{"formula": "AlFeTlF6", "sg": "C2, #5", "xc": "r2SCAN+U", "magnetic moment per atom [μB per atom]": 0.44}
{"formula": "MgSiO3", "sg": "C2/m, #12", "xc": "rigid-ion Morse (force field)", "cell volume per atom [A^3/atom]": 10.2, "experiment": "MgSiO3 (Pbca): volume 10.39 Å³/atom (diffraction)"}